DFT results

Within GGA-PBEsol, B2 NiAl in Pm-3m is found to have a directionally averaged linear coefficient of thermal expansion (CTE) at 300 K of 11.79 ppm/°C, an average Grüneisen parameter at 300 K of 1.927, a heat capacity Cp at 300 K of 45.88 J/(mol K) and an absolute entropy at 298.15 K of 51.02 J/(mol K). As measured, NiAl (Pm-3m) has a linear thermal expansion coefficient of 15.1 10⁻⁶/K (B2 (CsCl type)), a heat capacity of 45.9 J/(mol K) (300 K) and a standard entropy of 54.1 J/(mol K) (cubic, 298 K).